Crystal  Space group  Case  Functional  Remark  Result  expt.
C10H9ClO2  #2  -  r²SCAN+rVV10  -  effective mass of electrons 4.40 m₀  -
Ba2(BO3)Br  #164  V_Ba, 2d site at (1/3, 2/3, 0.07), at the chemical potential limit minimizing the defect formation energy  r²SCAN with HSE06 band edges  further charges may be stable  defect formation energy E^f for a mid-gap Fermi level -0.23 eV  -
KCmSiS4  #4  -  r²SCAN+rVV10 shifted to the HSE06 gap  -  absorption threshold for vertical transitions at α = 1 μm⁻¹ 3.88 eV; computed absorption edge offset above E_g 0.08 eV; absorption threshold for vertical transitions at α = 10 μm⁻¹ 4.16 eV; absorption coefficient at 589 nm from direct transitions 0.00 per μm; ideal PCE at 0.5 μm absorber thickness (direct transitions only) 0.1 %  -
Ac3AgHg2  Cmmm  -  r2SCAN  -  ε_2^inter(0.5 eV) 56; ε_2^inter(0.75 eV) 33; ε_2^inter(1 eV) 31; ε_2^inter(1.25 eV) 32; ε_2^inter(1.5 eV) 27; ε_2^inter(2 eV) 21  -
Cr2MoO6  #113  -  r²SCAN+U  -  ρ_calc 5.34 g cm⁻³; energy above the lowest-energy combination of other phases 51 meV atom⁻¹; electronic density of states at the Fermi level N(E_F) 0.05 per eV per atom  -
PdSi/ZnTe (110) Schottky junction  -  -  r²SCAN with HSE06 band edges  this method failed a lab check: a barrier's change between two contacts on one III–V crystal; this method failed a lab check: a barrier's change between two nitrides or other such compounds on Si or Ge  n-SBH 1.17 eV; p-SBH 0.789 eV  -
InAlSb2  #156  (11-20) in-plane biaxial strain of +4.5%, no out-of-plane cell relaxation  r2SCAN  -  average nearest-neighbor distance 2.800 Å; shortest Sb–X distance (X in the first shell) 2.780 Å; d_max from Sb to its first coordination shell 2.958 Å  -
LiCaAsO4  #159  -  r2SCAN  -  volume per atom 12.6 Å^3/atom  -
MAX-phase Ti2GaN (0001) deposited on tetragonal MgSiAs2 (100)  -  -  r²SCAN+rVV10 with HSE06 band edges  this method failed a lab check: a barrier's change between two metals on one substrate  n-SBH 0.823 eV; p-SBH 0.933 eV  -
CeZrF7  #4  -  r²SCAN+U and HSE06  -  C11 82.2 GPa; C12 52.6 GPa; C13 24.8 GPa; C22 58.0 GPa; C23 17.1 GPa; C33 113 GPa  -
Rb2Al2P2S9  #31  -  HSE06  -  computed band gap 3.69 eV  -
Ba3NiTa2O9  P-3m1  -  r²SCAN0  -  formation energy from the elements -3.18 eV per atom  -
AlB2-type MgB2  P6/mmm  dilute Fe solute  r2SCAN  it replaces Mg  solution energy E_sol at solute saturation 0.85 eV; solute-induced volume change -4.9 Å³ per solute atom; solute magnetic moment 3.0 Bohr magnetons  -
osmium tetraoxide  #121  under an applied pressure of 2 GPa  LDA  -  lowest zone-center optical phonon frequency (negative if imaginary) 151.9 cm⁻¹  -
MgHg2CdS4  #121  -  r²SCAN and r²SCAN+rVV10  -  refractive index for light polarized perpendicular to the c axis 2.513; n (E ∥ c) 2.464  -
Mo3Au2  #139  same cell size and shape as Ta3Au2  HSE06  -  computed band gap 0.00 eV  -
trirutile-type lithium hexafluorogermanate  -  (101)-oriented surface, d_slab = 8.1 Å  rev-vdW-DF2  -  surface electron affinity 2.80 eV  -
yttrium orthoniobate  #65  -  QSGW  -  computed band gap 4.98 eV  YNbO4 (C2/c): band gap = 4.1 eV (powder, absorption edge and luminescence excitation)
IrPdGa2  P4/mmm  -  r2SCAN  -  absolute value of eQV_zz/h at the gallium nucleus 9.12 MHz; highest NQR transition frequency for Ga 4.56 MHz  -
Al3InN2PAs  #1  -  CHGNet 0.3.0 (machine-learned potential)  -  maximum phonon frequency at Γ (simulation cell) 421.4 cm⁻¹; enthalpy of mixing ΔH_mix from the I-4 end members In4N2PAs and Al4N2PAs -36.96 meV atom⁻¹  -
Cd2Zn3S4Se  #160  -  r2SCAN  -  lowest zone-center optical phonon frequency (negative if imaginary) 31.84 cm⁻¹; directionally averaged lattice thermal conductivity κ_L at 300 K 6.787 W/m-K; lattice contribution to the thermal conductivity normal to the c axis at 300 K 7.886 W/m-K; average lattice thermal conductivity of the isotopically pure crystal at 300 K 6.978 W/m-K  -
VFePdNi  #10  -  r2SCAN  doubtful  VRH Poisson's ratio 0.271; isotropic aggregate V_P 5.617 km/s; transverse acoustic velocity v_T in polycrystalline form 3.146 km/s; Debye characteristic temperature from elastic data 445.1 K  -
Ca2MgAs2  #36  -  r²SCAN with spin–orbit coupling  -  intrinsic conductivity per unit relaxation time (σ/τ) at T = 900 K 0.00042 ×10¹⁸ per Ω m s  -
Tb2Pt12Si7  #147  -  r2SCAN  -  formation energy from the elements -0.96 eV per atom  -